Calculated properties

Nb (niobium metal), under 1.5 GPa
functional: PBEsol
density of states within about 0.2 eV of the Fermi level: 1.479 states/eV per atom
mean Fermi velocity: 5.747 10⁵ m/s

TaRuCo<sub>2</sub> in P4/mmm
functional: PBE
density of states within about 0.2 eV of the Fermi level: 1.000 states/eV per atom
mean Fermi velocity: 3.309 10⁵ m/s

MoCoAgCu in I-4m2, lattice fixed to that of MoCoNiCu
functional: PBE
density of states within about 0.2 eV of the Fermi level: 0.840 states/eV per atom
mean Fermi velocity: 2.429 10⁵ m/s
largest spin moment on one atom: 0.000 μB

NaCuSi in P63/mmc
functional: PBE
density of states within about 0.2 eV of the Fermi level: 0.556 states/eV per atom

sudburyite (palladium antimonide) in P6<sub>3</sub>/mmc
functional: r²SCAN
density of states within about 0.2 eV of the Fermi level: 0.437 states/eV per atom
mean Fermi velocity: 8.028 10⁵ m/s

RuZr3N4 in I4/mmm, on the lattice of HfZr3N4
functional: PBE
density of states within about 0.2 eV of the Fermi level: 0.459 states/eV per atom

L12 YIn<sub>3</sub>, (001)-plane biaxial strain: +1%
functional: PBE+SOC
density of states within about 0.2 eV of the Fermi level: 0.451 states/eV per atom
mean Fermi velocity: 6.989 10⁵ m/s

SrIr<sub>2</sub> in Fd-3m
functional: r²SCAN
density of states within about 0.2 eV of the Fermi level: 0.960 states/eV per atom

Ba2N in R-3m
functional: r2SCAN+D4
density of states within about 0.2 eV of the Fermi level: 0.515 states/eV per atom
mean Fermi velocity: 3.152 10⁵ m/s

B2 MgY in Pm-3m
functional: PBE
density of states within about 0.2 eV of the Fermi level: 1.227 states/eV per atom
mean Fermi velocity: 3.335 10⁵ m/s

In (indium) in I4/mmm, under 0.5 GPa
functional: PBEsol
density of states within about 0.2 eV of the Fermi level: 0.443 states/eV per atom
mean Fermi velocity: 15.24 10⁵ m/s
Drude plasma energy (mean over directions): 10.83 eV
Drude plasma energy (in the basal plane): 11.01 eV
Drude plasma energy (along c): 10.45 eV
resistivity times mean free path, ρλ (mean over directions): 6.882 10⁻¹⁶ Ω m²
expt.: In (I4/mmm) at ambient pressure: plasma energy = 10.9 eV (unrestricted Drude plus two-Lorentz fit)

Ta<sub>2</sub>VN<sub>3</sub> in P-6m2
functional: r²SCAN
density of states within about 0.2 eV of the Fermi level: 0.052 states/eV per atom